Computed values

PBEsol gives B$_2$PSb (I$\bar{4}$2d, no. 122) a softest optical mode frequency at q = 0 (negative if unstable) of 155.0 cm⁻¹, a mean coefficient of linear thermal expansion at T = 300 K of 3.612 10⁻⁶/K, a thermodynamic Grüneisen parameter γ$_{th}$ at 300 K of 0.754, a heat capacity at 300 K under constant pressure of 67.40 J/(mol K) and a S_298.15 of 61.84 J/(mol K). r²SCAN gives the strontium magnesium antimonide SrMg$_5$Sb$_4$ (P$\bar{3}$m1, no. 164) a softest optical mode frequency at q = 0 (negative if unstable) of 43.91 cm⁻¹, a mean coefficient of linear thermal expansion at T = 300 K of 17.05 10⁻⁶/K, a thermodynamic Grüneisen parameter γ$_{th}$ at 300 K of 1.611, a heat capacity at 300 K under constant pressure of 242.7 J/(mol K) and a S_298.15 of 377.8 J/(mol K). PET-OMAD-S (machine-learned potential) gives LaCuSn intermetallic (F$\bar{4}$3m, no. 216) a softest optical mode frequency at q = 0 (negative if unstable) of 131.7 cm⁻¹, a mean coefficient of linear thermal expansion at T = 300 K of 14.31 10⁻⁶/K, a thermodynamic Grüneisen parameter γ$_{th}$ at 300 K of 1.861, a heat capacity at 300 K under constant pressure of 74.70 J/(mol K) and a S_298.15 of 129.21 J/(mol K). PBEsol predicts that L21 AlRu$_2$Ta has a softest optical mode frequency at q = 0 (negative if unstable) of 176.0 cm⁻¹, a mean coefficient of linear thermal expansion at T = 300 K of 5.845 10⁻⁶/K, a thermodynamic Grüneisen parameter γ$_{th}$ at 300 K of 1.752, a heat capacity at 300 K under constant pressure of 91.64 J/(mol K) and a S_298.15 of 107.44 J/(mol K). PBEsol gives Ag$_2$MgSiS$_4$ (I$\bar{4}$2m, no. 121) a softest optical mode frequency at q = 0 (negative if unstable) of 50.17 cm⁻¹, an average electronic part of the relative permittivity of 6.101, a mean coefficient of linear thermal expansion at T = 300 K of 3.352 10⁻⁶/K, a thermodynamic Grüneisen parameter γ$_{th}$ at 300 K of 0.394, a heat capacity at 300 K under constant pressure of 176.72 J/(mol K) and a S_298.15 of 257.44 J/(mol K). PET-OMAD-S (machine-learned potential) predicts that hexagonal BiK$_3$ (P6$_3$/mmc, no. 194) has a softest optical mode frequency at q = 0 (negative if unstable) of 28.32 cm⁻¹, a mean coefficient of linear thermal expansion at T = 300 K of 35.64 10⁻⁶/K, a linear thermal expansivity normal to the c-axis at 300 K of 42.19 10⁻⁶/K, a CTE ∥ c at 300 K of 22.55 10⁻⁶/K, a thermodynamic Grüneisen parameter γ$_{th}$ at 300 K of 1.210 and a heat capacity at 300 K under constant pressure of 102.32 J/(mol K). PET-OMAD-S (machine-learned potential) predicts that the tungsten vanadium silicide WV$_2$Si$_6$ (C222, no. 21) has a softest optical mode frequency at q = 0 (negative if unstable) of 162.0 cm⁻¹, a mean coefficient of linear thermal expansion at T = 300 K of 7.769 10⁻⁶/K, a thermodynamic Grüneisen parameter γ$_{th}$ at 300 K of 1.611, a heat capacity at 300 K under constant pressure of 191.70 J/(mol K) and a S_298.15 of 179.64 J/(mol K). PBEsol predicts that HgSO$_4$ (Pmn2$_1$, no. 31) has a softest optical mode frequency at q = 0 (negative if unstable) of 39.65 cm⁻¹, a mean coefficient of linear thermal expansion at T = 300 K of 16.06 10⁻⁶/K, a thermodynamic Grüneisen parameter γ$_{th}$ at 300 K of 1.308, a heat capacity at 300 K under constant pressure of 106.02 J/(mol K) and a S_298.15 of 142.62 J/(mol K). Experiment gives it a heat capacity of 102.3 J/(mol K) (298 K) and a standard entropy of 140 J/(mol K) (298 K). PBEsol predicts that C2GeSi7 (Imm2) has a softest optical mode frequency at q = 0 (negative if unstable) of 93.38 cm⁻¹, a mean coefficient of linear thermal expansion at T = 300 K of 1.738 10⁻⁶/K, a thermodynamic Grüneisen parameter γ$_{th}$ at 300 K of 0.307, a heat capacity at 300 K under constant pressure of 190.5 J/(mol K) and a S_298.15 of 187.6 J/(mol K). PET-OMAD-S (machine-learned potential) gives rhombohedral BiAlO3 (R3c) a softest optical mode frequency at q = 0 (negative if unstable) of 79.22 cm⁻¹, a mean coefficient of linear thermal expansion at T = 300 K of 5.869 10⁻⁶/K, a thermodynamic Grüneisen parameter γ$_{th}$ at 300 K of 0.810, a heat capacity at 300 K under constant pressure of 97.00 J/(mol K) and a S_298.15 of 102.25 J/(mol K). PET-OMAD-S (machine-learned potential) predicts that M'-LuTaO4 (P2/c) (remark: doubtful: this method may have relaxed the cell to another structure than the given one) has a softest optical mode frequency at q = 0 (negative if unstable) of 66.74 cm⁻¹, a mean coefficient of linear thermal expansion at T = 300 K of 6.747 10⁻⁶/K, a thermodynamic Grüneisen parameter γ$_{th}$ at 300 K of 0.872, a heat capacity at 300 K under constant pressure of 119.34 J/(mol K) and a S_298.15 of 136.38 J/(mol K). PBEsol predicts that Ga$_2$In$_2$P$_3$Sb (Cmm2, no. 35) has a softest optical mode frequency at q = 0 (negative if unstable) of 55.48 cm⁻¹, a mean coefficient of linear thermal expansion at T = 300 K of 4.822 10⁻⁶/K, a thermodynamic Grüneisen parameter γ$_{th}$ at 300 K of 0.613, a heat capacity at 300 K under constant pressure of 183.28 J/(mol K) and a S_298.15 of 264.24 J/(mol K). PBEsol gives TiCu$_2$Zn intermetallic (Fm$\bar{3}$m, no. 225) a softest optical mode frequency at q = 0 (negative if unstable) of 153.9 cm⁻¹, a mean coefficient of linear thermal expansion at T = 300 K of 12.82 10⁻⁶/K, a thermodynamic Grüneisen parameter γ$_{th}$ at 300 K of 1.865, a heat capacity at 300 K under constant pressure of 96.84 J/(mol K) and a S_298.15 of 130.84 J/(mol K). r²SCAN predicts that In$_3$AlP$_3$As (Pm, no. 6) has a softest optical mode frequency at q = 0 (negative if unstable) of 48.83 cm⁻¹, a mean coefficient of linear thermal expansion at T = 300 K of 4.754 10⁻⁶/K, a thermodynamic Grüneisen parameter γ$_{th}$ at 300 K of 0.671, a heat capacity at 300 K under constant pressure of 179.92 J/(mol K) and a S_298.15 of 241.44 J/(mol K). PET-OMAD-S (machine-learned potential) gives Ni2Sn3 (P63/mmc) a softest optical mode frequency at q = 0 (negative if unstable) of 63.22 cm⁻¹, a mean coefficient of linear thermal expansion at T = 300 K of 14.98 10⁻⁶/K, a thermodynamic Grüneisen parameter γ$_{th}$ at 300 K of 2.119, a heat capacity at 300 K under constant pressure of 122.80 J/(mol K) and a S_298.15 of 185.40 J/(mol K). PBEsol predicts that CaB2GeO6 (R-3) has a softest optical mode frequency at q = 0 (negative if unstable) of 182.5 cm⁻¹, an average electronic part of the relative permittivity of 3.342, a mean coefficient of linear thermal expansion at T = 300 K of 6.027 10⁻⁶/K, a thermodynamic Grüneisen parameter γ$_{th}$ at 300 K of 0.898, a heat capacity at 300 K under constant pressure of 156.6 J/(mol K) and a S_298.15 of 136.5 J/(mol K). PET-OMAD-S (machine-learned potential) gives BAl4As4Sb (Imm2) a softest optical mode frequency at q = 0 (negative if unstable) of 52.87 cm⁻¹, a mean coefficient of linear thermal expansion at T = 300 K of 3.869 10⁻⁶/K, a thermodynamic Grüneisen parameter γ$_{th}$ at 300 K of 0.497, a heat capacity at 300 K under constant pressure of 218.2 J/(mol K) and a S_298.15 of 283.7 J/(mol K). r²SCAN predicts that BeCd3Te4 (I-42m) has a softest optical mode frequency at q = 0 (negative if unstable) of 41.82 cm⁻¹, a mean coefficient of linear thermal expansion at T = 300 K of 7.100 10⁻⁶/K, a thermodynamic Grüneisen parameter γ$_{th}$ at 300 K of 0.768, a heat capacity at 300 K under constant pressure of 189.76 J/(mol K) and a S_298.15 of 338.64 J/(mol K). r²SCAN gives Ta3Cu (Cmmm) a softest optical mode frequency at q = 0 (negative if unstable) of 64.62 cm⁻¹, a mean coefficient of linear thermal expansion at T = 300 K of 8.115 10⁻⁶/K, a thermodynamic Grüneisen parameter γ$_{th}$ at 300 K of 1.893, a heat capacity at 300 K under constant pressure of 99.92 J/(mol K) and a S_298.15 of 155.12 J/(mol K). PBEsol predicts that Mg$_7$In intermetallic (Fm$\bar{3}$m, no. 225) has a softest optical mode frequency at q = 0 (negative if unstable) of 88.23 cm⁻¹, a mean coefficient of linear thermal expansion at T = 300 K of 24.42 10⁻⁶/K, a thermodynamic Grüneisen parameter γ$_{th}$ at 300 K of 1.631, a heat capacity at 300 K under constant pressure of 198.48 J/(mol K) and a S_298.15 of 276.32 J/(mol K). r²SCAN predicts that the ruthenium bismuth selenide RuBiSe (P2$_1$/c, no. 14) has a softest optical mode frequency at q = 0 (negative if unstable) of 72.25 cm⁻¹, a mean coefficient of linear thermal expansion at T = 300 K of 7.853 10⁻⁶/K, a thermodynamic Grüneisen parameter γ$_{th}$ at 300 K of 1.504, a heat capacity at 300 K under constant pressure of 71.34 J/(mol K) and a S_298.15 of 100.29 J/(mol K). PBEsol gives GaPO4 (I-4) a softest optical mode frequency at q = 0 (negative if unstable) of 127.4 cm⁻¹, a mean coefficient of linear thermal expansion at T = 300 K of 7.162 10⁻⁶/K, a thermodynamic Grüneisen parameter γ$_{th}$ at 300 K of 0.281, a heat capacity at 300 K under constant pressure of 97.80 J/(mol K) and a S_298.15 of 106.98 J/(mol K). When GaPO4 (alpha-quartz type, P3121) is measured, the heat capacity is 92.4 J/(mol K) (single crystal, 298 K). When GaPO4 (high cristobalite, cubic, F-43m) is measured, the linear thermal expansion coefficient is 7.17 10⁻⁶/K (above transition at 605 C, high-temperature XRD). When GaPO4 (trigonal, P3121) is measured, the standard entropy is 104 J/(mol K). PET-OMAD-S (machine-learned potential) gives BaAs$_2$Bi (C2/m, no. 12) a softest optical mode frequency at q = 0 (negative if unstable) of 26.10 cm⁻¹, a mean coefficient of linear thermal expansion at T = 300 K of 14.32 10⁻⁶/K, a thermodynamic Grüneisen parameter γ$_{th}$ at 300 K of 0.937, a heat capacity at 300 K under constant pressure of 98.44 J/(mol K) and a S_298.15 of 192.20 J/(mol K). r²SCAN gives the strontium silver selenide SrAg$_2$Se$_2$ (P$\bar{3}$m1, no. 164) a softest optical mode frequency at q = 0 (negative if unstable) of 50.37 cm⁻¹, a mean coefficient of linear thermal expansion at T = 300 K of 20.31 10⁻⁶/K, a linear thermal expansivity normal to the c-axis at 300 K of 22.78 10⁻⁶/K, a CTE ∥ c at 300 K of 15.37 10⁻⁶/K, a thermodynamic Grüneisen parameter γ$_{th}$ at 300 K of 1.980 and a heat capacity at 300 K under constant pressure of 126.35 J/(mol K). PBEsol gives Nb$_3$Ru intermetallic (Fm$\bar{3}$m, no. 225) a softest optical mode frequency at q = 0 (negative if unstable) of 198.9 cm⁻¹, a mean coefficient of linear thermal expansion at T = 300 K of 6.150 10⁻⁶/K, a thermodynamic Grüneisen parameter γ$_{th}$ at 300 K of 1.714, a heat capacity at 300 K under constant pressure of 95.60 J/(mol K) and a S_298.15 of 119.24 J/(mol K). PBEsol predicts that Be3N2 (P63/mmc) has a softest optical mode frequency at q = 0 (negative if unstable) of 239.8 cm⁻¹, a mean coefficient of linear thermal expansion at T = 300 K of 4.354 10⁻⁶/K, a linear thermal expansivity normal to the c-axis at 300 K of 7.474 10⁻⁶/K, a CTE ∥ c at 300 K of -1.885 10⁻⁶/K, a thermodynamic Grüneisen parameter γ$_{th}$ at 300 K of 0.871 and a heat capacity at 300 K under constant pressure of 66.50 J/(mol K). In the lab, Be3N2 (Ia-3) shows a linear thermal expansion coefficient of 2.5 10⁻⁶/K and a heat capacity of 64.8 J/(mol K) (powder, 298.15 K, adiabatic calorimetry). r²SCAN predicts that Sc$_2$RuAl intermetallic (Fm$\bar{3}$m, no. 225) has a softest optical mode frequency at q = 0 (negative if unstable) of 131.6 cm⁻¹, a mean coefficient of linear thermal expansion at T = 300 K of 9.222 10⁻⁶/K, a thermodynamic Grüneisen parameter γ$_{th}$ at 300 K of 1.512, a heat capacity at 300 K under constant pressure of 93.88 J/(mol K) and a S_298.15 of 118.52 J/(mol K). PET-OMAD-S (machine-learned potential) predicts that In3AlAs4 (I-42m) has a softest optical mode frequency at q = 0 (negative if unstable) of 51.59 cm⁻¹, a mean coefficient of linear thermal expansion at T = 300 K of 4.388 10⁻⁶/K, a thermodynamic Grüneisen parameter γ$_{th}$ at 300 K of 0.510, a heat capacity at 300 K under constant pressure of 187.84 J/(mol K) and a S_298.15 of 296.24 J/(mol K). PET-OMAD-S (machine-learned potential) gives Ti$_6$InPb intermetallic (Pm$\bar{3}$, no. 200) a softest optical mode frequency at q = 0 (negative if unstable) of 76.25 cm⁻¹, a mean coefficient of linear thermal expansion at T = 300 K of 12.11 10⁻⁶/K, a thermodynamic Grüneisen parameter γ$_{th}$ at 300 K of 1.743, a heat capacity at 300 K under constant pressure of 193.12 J/(mol K) and a S_298.15 of 271.92 J/(mol K). PBEsol gives Hf$_2$MoRu intermetallic (P4/mmm, no. 123) a softest optical mode frequency at q = 0 (negative if unstable) of 107.5 cm⁻¹, a mean coefficient of linear thermal expansion at T = 300 K of 7.219 10⁻⁶/K, a linear thermal expansivity normal to the c-axis at 300 K of 7.378 10⁻⁶/K, a CTE ∥ c at 300 K of 6.901 10⁻⁶/K, a thermodynamic Grüneisen parameter γ$_{th}$ at 300 K of 1.735 and a heat capacity at 300 K under constant pressure of 99.40 J/(mol K). PET-OMAD-S (machine-learned potential) gives NbAg$_3$Se$_2$Te$_2$ (Cmm2, no. 35) a softest optical mode frequency at q = 0 (negative if unstable) of 39.51 cm⁻¹, a mean coefficient of linear thermal expansion at T = 300 K of 14.07 10⁻⁶/K, a thermodynamic Grüneisen parameter γ$_{th}$ at 300 K of 0.768, a heat capacity at 300 K under constant pressure of 193.36 J/(mol K) and a S_298.15 of 336.40 J/(mol K). PET-OMAD-S (machine-learned potential) gives CSi$_9$ (I$\bar{4}$, no. 82) a softest optical mode frequency at q = 0 (negative if unstable) of 171.7 cm⁻¹, a mean coefficient of linear thermal expansion at T = 300 K of 2.980 10⁻⁶/K, a thermodynamic Grüneisen parameter γ$_{th}$ at 300 K of 0.517, a heat capacity at 300 K under constant pressure of 190.9 J/(mol K) and a S_298.15 of 176.9 J/(mol K).